First-principles data

Measurements on SrNb2O6 (P21/c) find a band gap of 4.18 eV (powder, UV-vis diffuse reflectance absorption edge). G₀W₀@r²SCAN predicts that strontium metaniobate (SrNb$_2$O$_6$) [Pm$\bar{3}$] has a calculated band gap by G0W0 of 2.98 eV.

G₀W₀@r²SCAN predicts that Ca3 Se4 Sn1 [R$\bar{3}$m] has a calculated band gap by G0W0 of 2.49 eV.